When Br1 Pb1 Sr1 (R-3m) is calculated with SevenNet-l3i5 (machine-learned potential), the bulk elastic modulus is 27 GPa. We ran an estimate of Ce³⁺'s light (PBEsol ΔSCF and a learned potential's force constants) on KGdAc2O4I2 (P4/mmm) and found that its estimated Stokes shift of the Ce³⁺ emission is 0.63 eV and its estimated spectral width of each of the two luminescence bands of trivalent cerium at room temperature is 340 meV. We ran r2SCAN on B6 Ba7 O18 Zr1 (R-3) and found that its maximum polar LO phonon wavenumber is 1350 1/cm. We ran r2SCAN with HSE06 band edges on interstitial H (H_i) in Nb2 O15 P4 (P21) and found that its E_ZPL (hole capture, initial charge 0) is 4.35 eV, its relaxation energy E_rel (hole capture, initial charge 0) is 0.59 eV, its average phonon energy ⟨ħω⟩ for hole trapping at a defect of charge 0 is 111 meV, its lower bound to the Huang-Rhys S factor for hole capture at a centre in charge state 0 is 5.3, its classical barrier for nonradiative hole capture in charge state 0 is 6.05 eV and its peak emission energy E_em for hole capture at charge 0 (if radiative) is 3.77 eV. When rubidium hexatitanate (Rb2Ti6O13) (C2/m) is calculated with r2SCAN, the Rb-site V_zz is 5.72 ×10²¹ V/m², the EFG asymmetry parameter η at the Rb site is 0.12, the magnitude of C_Q(Rb) is 18.5 MHz and the highest Rb NQR frequency is 9.26 MHz. When a random solid solution of YCr0.75Mn0.25O3 (Pnma) is calculated with r2SCAN+U, the heat of mixing is 11.0 meV atom⁻¹, the regular-solution interaction parameter is 0.294 eV per shared site, the net magnetic spin moment μ_spin is 0.00 μB per atom, the mass per unit volume is 5.71 g/cm^3 and the relative excess volume V^E/V_Vegard is -0.3 %. We ran r2SCAN on Au1 Ta1 (P4/mmm) (superlattice period 3 + 3) and found that its ab-plane electron-phonon resistivity at room temperature is 23.46 micro-ohm cm, its phonon-limited resistivity along the c axis at room temperature is 35.81 micro-ohm cm, its electron-phonon coupling constant λ is 0.367 and its average distance an electron travels between collisions at room temperature is 6.399 nm. When Ag1 Ba1 Si1 (P63/mmc) is calculated with r2SCAN+SOC, the average volume per atom is 28.0 Å³ per atom. When C2 Ga1 Nb4 Sn1 (P-6m2) is calculated with r2SCAN, the interband ε_2 averaged over 800–2500 nm is 33. We ran r2SCAN on Mg2 Na1 Np1 O6 (R3) and found that its average Bader volume of Na is 7.8 Å3, its average Bader volume of Mg is 4.8 Å3, its average Bader volume of Np is 13.4 Å3 and its average Bader volume of O is 15.1 Å3. When Ga1 La2 Zn1 (P4/mmm) is calculated with TM, the average volume per atom is 25.6 Å³ per atom. We ran r2SCAN on scandium vanadate (ScVO4) (P2/c) and found that its maximum phonon frequency is 924 1/cm, its maximum longitudinal phonon frequency at the Gamma point is 913 1/cm, its ⟨ω_ph⟩ is 401 1/cm, its Debye temperature from the mean phonon frequency is 769 K, its widest phononic band gap is 0 1/cm and its zero-point energy (ZPE) is 74.5 meV atom⁻¹.